Formula	Symmetry	Case	Functional	Remark	Result	measured
C$_{13}$H$_{8}$ClF$_{2}$NO	P-1, triclinic	-	r2SCAN+rVV10	-	VB1–VB2 splitting 0.28 eV	-
LiFeP$_{3}$O$_{9}$	P2$_{1}$2$_{1}$2$_{1}$, orthorhombic	-	r2SCAN+U	-	electron effective mass m$_{n}$* (density of states) 15 m_0; effective density of states in the conduction band at 300 K 1.5e+21 per cm³; energy offset of the next same-spin conduction band 0.00 eV; energy offset to the CBM of the other spin channel 0.38 eV; valence-band density-of-states effective mass 13 m_0; N$_{v}$ at 300 K 1.2e+21 per cm³	-
Tl$_{2}$Au$_{4}$S$_{3}$	Pmmn, orthorhombic	at T = 300 K	DFT (r2SCAN)	-	median mean free path (MFP) of heat-conducting phonons 3.7 nm; median velocity of the phonons responsible for heat conduction 0.94 km s⁻¹; median phonon lifetime (heat-carrying modes) 3.9 ps	-
C$_{6}$H$_{6}$AgNO$_{4}$	P2$_{1}$/c, monoclinic	-	r2SCAN+rVV10	-	effective mass of electrons 1.50 m_0	-
Mg2ScLa	P4/mmm	-	DFT (r2SCAN)	-	site-resolved magnetic moment (La) 0.17 Bohr magnetons; site-resolved magnetic moment (Sc) -0.19 Bohr magnetons	-
Ag2GeS3	Cmc21	(100) surface	the study of adsorption in HSE06 (starting from r2SCAN's structures)	-	adsorption energy E$_{ads}$ of CO calculated with the HSE06 hybrid functional -0.16 eV	-
Sr$_{2}$CoPN	P2$_{1}$/m, monoclinic	-	r2SCAN shifted to the HSE06 gap	-	calculated blueshift of the absorption onset from the bandgap 0.08 eV; direct absorption edge (α = 10 μm⁻¹) 2.24 eV; ideal solar cell efficiency for a 0.5 μm thick absorber with direct absorption only 20.3 %	-
barium zirconium selenide	Pm-3m, cubic	-	r2SCAN+rVV10	-	energy above the ground-state hull 93 meV atom⁻¹; crystal binding energy relative to isolated atoms 5.13 eV atom⁻¹; crystallographic density D$_{x}$ 5.38 g/cm^3	-
DyAu3Al7	R-3c	(10-11) surface, ending in Al over Al and AuAl	DFT (r2SCAN)	-	E$_{vac}$ − E$_{F}$ 4.37 eV	-
rubidium perchlorate	Pnma, orthorhombic	-	DFT (r2SCAN)	-	modulus of the chlorine nuclear quadrupole coupling e²Qq/h 0.421 MHz; frequency of the uppermost Cl NQR line 0.239 MHz	-
Sr$_{3}$B$_{6}$O$_{11}$F$_{2}$	P2$_{1}$, monoclinic	Sr vacancy, lattice site 2a (0.44 0.64 0.47), growth environment most favourable for its incorporation	r2SCAN with HSE06 band edges	-	E$_{f}$(q = +1, E$_{F}$ = E$_{VBM}$) 4.92 eV; E$_{f}$(q = -1, E$_{F}$ = E$_{VBM}$) 5.83 eV; E$_{f}$(q = -2, E$_{F}$ = E$_{VBM}$) 8.14 eV	-
alpha-magnesium antimonide	-	Mg vacancy, 1a site at (0, 0, 0)	hybrid DFT (HSE06)	-	trap level E$_{t}$ − E$_{v}$ (0/-) 0.00 eV; trap depth E$_{c}$ − E$_{t}$ (0/-) 0.62 eV; trap level E$_{t}$ − E$_{v}$ (-/2-) 0.02 eV; trap depth E$_{c}$ − E$_{t}$ (-/2-) 0.60 eV	-
Sr$_{4}$Ag$_{3}$Bi$_{8}$	P-4m2, tetragonal	-	r2SCAN+rVV10	-	orbital-resolved DOS at E$_{F}$ for Sr 4d (eV⁻¹ per Sr atom) 0.41; orbital-resolved DOS at E$_{F}$ for Ag 4d (eV⁻¹ per Ag atom) 0.097; orbital-resolved DOS at E$_{F}$ for Bi 6s (eV⁻¹ per Bi atom) 0.021; orbital-resolved DOS at E$_{F}$ for Bi 6p (eV⁻¹ per Bi atom) 0.77	-
Y3Rh8In	R3m	-	DFT (r2SCAN)	-	imaginary part of the interband dielectric function at 3 eV 13; imaginary part of the interband dielectric function at 5 eV 7.7	-
C$_{16}$H$_{10}$O$_{4}$	P2$_{1}$/c, monoclinic	-	r2SCAN+rVV10 shifted to the HSE06 gap	-	calculated blueshift of the absorption onset from the bandgap 0.01 eV; direct absorption edge (α = 10 μm⁻¹) 2.61 eV; direct optical absorption coefficient α at λ = 589 nm 0.00 per μm	-
BaAgCu$_{2}$Cl$_{6}$	P-1, triclinic	-	r2SCAN+U+rVV10	-	mean Bader basin volume V$_{Bader}$ of Ag 17.8 Å^3; mean Bader basin volume V$_{Bader}$ of Ba 27.7 Å^3; mean Bader basin volume V$_{Bader}$ of Cu 17.1 Å^3; mean Bader basin volume V$_{Bader}$ of Cl 30.7 Å^3	-
AgMg2AlSe4	I-42m	N on Se's site	DD-RSH-CAM	further charges may be stable	trap level E$_{t}$ − E$_{v}$ (0/-) 0.93 eV; trap depth E$_{c}$ − E$_{t}$ (0/-) 2.76 eV	-
BaCoSn	P4/nmm, tetragonal	-	r2SCAN+rVV10	-	Fermi-level density of states g(E$_{F}$) in the presence of SOC 0.66 per eV per atom	-
AlSnSe2	I4/mcm	-	r2SCAN with spin–orbit coupling	The undoped crystal's own electrons and holes change the coefficient by 10 μV/K or more up to 10²¹ per cm³ at 300 K, up to 10²¹ at 600 K and up to 10²¹ at 900 K, and the second set's often at heavier doping and lower temperature too. Those values, of which some even have their sign reversed, hang on the overlap, and on giving electrons and holes the same relaxation time. r2SCAN can close a real gap. HSE06 gives these bands no gap	undoped electrical conductivity over relaxation time at 300 K 250 ×10¹⁸ per Ω m s; undoped electrical conductivity over relaxation time at 600 K 250 ×10¹⁸ per Ω m s; undoped electrical conductivity over relaxation time at 900 K 240 ×10¹⁸ per Ω m s	-
Mg$_{7}$Mn$_{5}$O$_{12}$	P3m1, trigonal	-	r2SCAN+U and HSE06	-	elastic constant C$_{11}$ 301 GPa; elastic constant C$_{12}$ 92.1 GPa; elastic constant C$_{13}$ 88.0 GPa; elastic constant C$_{33}$ 333 GPa; elastic constant C$_{44}$ 89.4 GPa; elastic constant C$_{14}$ -14.8 GPa	-
calcium zirconium phosphate	R-3, rhombohedral	n-type carriers	HSE06 with spin–orbit coupling	The electrons are so heavy that they may hop rather than move in bands, which the calculation assumes	Seebeck coefficient S at T = 300 K and doping concentration 1e+18 cm⁻³ -743 μV/K; Seebeck coefficient S at T = 300 K and doping concentration 1e+19 cm⁻³ -544 μV/K; Seebeck coefficient S at T = 300 K and doping concentration 1e+20 cm⁻³ -345 μV/K; Seebeck coefficient S at T = 300 K and doping concentration 1e+21 cm⁻³ -133 μV/K	-
B2AsP	I-42d	-	HSE06 with spin–orbit coupling	-	Seebeck coefficient S$_{a}$ of the undoped material at 900 K -175 μV/K; undoped thermopower at 900 K with ∇T along c 115 μV/K	-
tungsten tetraboride	P6$_{3}$/mmc, hexagonal	(10-10)-oriented surface	DFT (r2SCAN)	-	surface energy 2.97 J m-2	-
IrF4	Fdd2	at 7.5 GPa	DFT (r2SCAN)	-	a-axis length 9.003 Å; lattice parameter b 9.619 Å; unit-cell edge length c 5.222 Å; crystallographic density D$_{x}$ 7.879 g/cm^3; mean NN distance 1.917 Å; smallest first-neighbour distance of iridium 1.874 Å	IrF4 (Fdd2): a = 9.64 Å (296 K, X-ray powder diffraction, on the paper's own axes)